First-principles data

vdW-DF-cx gives Cr2GeC MAX phase [P63/mmc] a local spin moment on Cr of 0.60 μB.
RPBE predicts that rocksalt CrN [Fm-3m] has a local spin moment on Cr of 2.15 μB. When it is measured, the ordered moment is 2.4 μB (for Cr, in the orthorhombic phase below the Néel point, by neutron diffraction).
r2SCAN+D4 gives Ca3Cr2Si3O12 [Ia-3d] a local spin moment on Cr of 2.43 μB.